First-principles data

SnMg23Ce6 (space group Fm-3m, #225) / r2SCAN / density of electronic states at ε_F 0.72 per eV per atom
LaAsP4 (space group P21/m, #11) / HSE06 / computed min. direct gap 1.42 eV
WLi4O5 (space group P-1, #2), Cl at the O position (Cl_O), atomic position 2i: 0.28, 0.01, 0.25 / r2SCAN with HSE06 band edges (remark: further charges may be stable) / (1+/0) level relative to the valence band maximum 3.91 eV / donor ionization energy (1+/0) 1.15 eV
V2ZrCaO8 (space group I-4m2, #119) / HSE06 / computed min. direct gap 3.98 eV / computed fundamental gap including spin–orbit effects 3.98 eV
MgBaBr4 (space group I41/a, #88) / r2SCAN+rVV10 / electron band mass 0.34 m0
KNa2PuCl6 (space group R3) / r2SCAN+rVV10 shifted to the HSE06 gap / static index of refraction (electronic only) 1.59 / clamped-ion dielectric permittivity ε(∞) 2.53 / optical constant n at 589 nm 1.61 / long-wavelength birefringence 0.008 / 589 nm birefringence 0.008 / constringence 55
Sn6YSr (space group P4/mmm, #123) / r2SCAN / ε_2 at 0.5 eV excluding the intraband (Drude) term 110 / ε_2 at 0.75 eV excluding the intraband (Drude) term 80 / ε_2 at 1 eV excluding the intraband (Drude) term 69 / ε_2 at 1.25 eV excluding the intraband (Drude) term 51 / ε_2 at 1.5 eV excluding the intraband (Drude) term 39 / ε_2 at 2 eV excluding the intraband (Drude) term 20
PtAl2 (space group Cmc21, #36) / LDA / volume 15.4 Å^3/atom; vs experiment: PtAl2 (Fm-3m): volume = 17.20 Å³/atom (diffraction)
Pb2TeO5 (space group C2/c, #15) / r2SCAN / clamped-ion dielectric permittivity ε(∞) 5.32 / ionic dielectric constant 21.0 / refractive index n 2.31 / n_max − n_min 0.086 / electronic zero-frequency reflectivity R(0) 0.156 / high-frequency polarizability α_∞ 16.7 Å³ per formula unit
CaBiF5 (space group P21/c) / r2SCAN / Bi 6s electron count per atom (filled states) 1.8 / centre of gravity of the occupied Bi 6s states with respect to the top of the valence band -6.88 eV / Bi 6p electron count per atom (filled states) 1.0 / centre of gravity of the occupied Bi 6p states with respect to the top of the valence band -3.49 eV / F 2p electron count per atom (filled states) 5.7 / centre of gravity of the occupied F 2p states with respect to the top of the valence band -2.18 eV
Ni2SiTe4 (space group P3m1, #156) / r2SCAN+rVV10 / total magnetic moment per atom 0.00 Bohr magnetons per atom
PbCs (space group I41/acd, #142), at T = 300 K / r2SCAN / phonon thermal conductivity in the a direction inside one 100 nm grain 0.16 W/(m·K) / intragrain lattice thermal conductivity along b for a grain size of 100 nm 0.16 W/(m·K) / intragranular κ_lat along the c axis (grain size 100 nm) 0.17 W/(m·K)
Zn2OF2 (space group Ibam, #72) / HSE06 / computed band gap 3.46 eV
InPt2Pu2(201) surface (space group P4/mbm, #127), Pt-terminated, with Pu beneath / r2SCAN / out-of-plane displacement of outer platinum atoms (positive away from the slab centre) -0.28 Å
FeScBa2O6 (space group Fm-3m, #225) / PBEsol (remark: not the ground state) / ν_H 0.248 / v_L (polycrystal) 6.796 km s⁻¹ / transverse wave speed c_T in a polycrystalline solid 3.935 km s⁻¹ / Debye temperature (elastic) 560.6 K
amorphous Zr2Al2O7, P on O's site, mean over sites / HSE06 (remark: this method failed its lab check; a learned potential made the glass) / (1+/0) level relative to the valence band maximum 3.96 eV / donor ionization energy (1+/0) 1.32 eV / acceptor ionization energy (0/1−) 2.89 eV / (0/1−) level's depth below the conduction band minimum 2.38 eV / (1+/1−) level relative to the valence band maximum 3.42 eV / (1+/1−) level's depth below the conduction band minimum 1.85 eV
melt-quenched amorphous Se56Ge26Te18 / r2SCAN+rVV10 (remark: a learned potential made the glass; its conductivities tend to be high) / Cahill-Pohl minimum thermal conductivity at 300 K 0.24 W/(m·K) / Cahill–Pohl κ_min in the high-temperature limit 0.24 W/(m·K) / longitudinal sound speed c_L 2.10 km s⁻¹ / transverse acoustic velocity 1.14 km s⁻¹
Au3V (space group P63/mmc, #194) / LDA (remark: not the ground state) / D(E) averaged from about 0.2 eV below to about 0.2 eV above E_F 1.081 states/eV per atom / spin polarization P close to the Fermi level 49.63 % / maximum site-projected spin moment 1.876 μB
ZnSnHg3Te5 (space group R3m, #160) / LDA / formation energy from the elements -0.17 eV per atom
NaGeSb (space group P63mc, #186), (0001) plane strained biaxially by +1% / GW (G0W0 from HSE06) / computed band gap 0.51 eV
Fe2Zr13 (space group P-1, #2) / r2SCAN / volume 21.5 Å^3/atom
VCo4Al3 (space group P4/mmm) / r2SCAN / formation energy from the elements -0.45 eV per atom
ErSeO3Cl (space group Pnma, #62), at T = 300 K / r2SCAN / frequency below which phonons contribute 50% of κ_L in 100 nm grains 48 1/cm / frequency below which phonons contribute 90% of κ_L in 100 nm grains 172 1/cm
LiF(100)/Si(111) heterojunction, fit 2 / r2SCAN+rVV10 with HSE06 band edges / band offset VBM(LiF) − VBM(Si) -5.95 eV / band offset CBM(LiF) − CBM(Si) 4.78 eV